Computed values

With HSE06+D3(BJ), we obtain for ZrPtS₃Te in P3m1 (ε_biax = +1% in the (0001) plane) a cell volume per atom of 21.6 Å³/atom.
Calculations on NiPd₃Ge₄ in Pm with DFT-r2SCAN yield a cell volume per atom of 15.4 Å³/atom.
Calculations on HfPtSi in Pnma with DFT-PBEsol yield a cell volume per atom of 15.7 Å³/atom. As measured, it has a volume of 15.91 Å³/atom (diffraction).
Calculations on CuP₄Se₃Cl in P2₁/c with r2SCAN+rVV10 yield a cell volume per atom of 24.0 Å³/atom.